First-principles data

monoclinic SrCrO4
functional: DFT-HSE06
calculated E_g (direct): 4.31 eV
calculated band gap including spin-orbit coupling: 4.28 eV
measured: band gap 2.44 eV

orthorhombic Hf2Al3 (Fdd2)
functional: DFT-r2SCAN
average volume per atom: 17.9 Å³/atom

monoclinic Sr2Ag2ZrS5 (C2/m), n-type conduction
functional: r²SCAN + SOC
remark: The undoped crystal's own electrons and holes change the coefficient by 10 μV/K or more up to 10¹⁸ per cm³ at 600 K and up to 10¹⁹ at 900 K, and the second set's often at heavier doping and lower temperature too. Those values hang on the gap, and on giving electrons and holes the same relaxation time. r2SCAN usually makes a gap too narrow. HSE06 gives these bands a gap of 1.16 eV
S (900 K, doping 1e+18 cm⁻³): -191 uV/K
S (900 K, doping 1e+19 cm⁻³): -379 uV/K
S (900 K, doping 1e+20 cm⁻³): -229 uV/K
S (900 K, doping 1e+21 cm⁻³): -61 uV/K

orthorhombic Ba5In2Se8 (001) (Fmm2)
functional: DFT-r2SCAN
surface formation energy: 0.26 J/m^2

rhombohedral Ni7(TeO3)6Cl2 (R-3)
functional: r²SCAN+U
AFM ordering temperature (T_N): 15 K
mean-field ordering temperature: 22 K
Θ_CW: 3.1 K
energy span of the magnon dispersion: 8.9 meV
maximum magnon propagation speed: 1.8 km s⁻¹
slowest spin-wave velocity v_sw: 1.4 km s⁻¹

wurtzite BeO, substitutional Li on the Be site neighboring the H interstitial
functional: DFT-r2SCAN
pair binding energy ((Li_Be-H_i) (q = +1) formed from Li_Be (q = 0) + H_i (q = +1), energy cost of separating the pair): 0.54 eV
pair binding energy ((Li_Be-H_i) (q = 0) formed from Li_Be (q = -1) + H_i (q = +1), energy cost of separating the pair): 1.20 eV
pair binding energy ((Li_Be-H_i) (q = -2) formed from Li_Be (q = -1) + H_i (q = -1), energy cost of separating the pair): -0.43 eV

monoclinic GeSi2As3 (C2/m), evaluated at temperature T = 600 K
functional: r²SCAN+rVV10
cubic anharmonic force as a percentage of the harmonic force at classical thermal displacements: 21
four-phonon scattering as a percentage of all scattering of heat-carrying phonons: 13
off-diagonal contribution to lattice thermal conductivity in percent: 1

tetragonal Nb4NiP (P4/mcc)
functional: DFT-r2SCAN
G: 106 GPa
Young's modulus: 272 GPa
Poisson coefficient: 0.28
ρ: 8.18 g/cm³
bulk modulus: 206 GPa
universal anisotropy: 0.02

CuTe(001) [Pmmn]/La2O3(0001) [P-3m1]
functional: r²SCAN+rVV10
remark: this method failed a lab check: work of separation
interface separation energy: 0.327 J/m^2

wurtzite GaP, +2.4% equibiaxial strain in (10-10)
functional: PBEsol+D3(BJ)
calculated band-gap energy: 1.05 eV
measured: GaP (wurtzite, P63mc): band gap 2.13 eV (nanostructure, 4 K)

PbZrO3(001) [Pbam] (distorted by relaxation)/RuAl(100) [Pm-3m]
functional: r²SCAN+rVV10
remark: this method missed its lab check
bulk static dielectric constant of the film material along the film normal: 89.1
bulk-crystal electronic permittivity of the film material in the film's out-of-plane direction: 5.72

orthorhombic Cd5Zn19O24 (Pmm2)
functional: DFT-HSE06
ρ: 5.94 g/cm³
energy relative to the most stable decomposition products: 31 meV atom⁻¹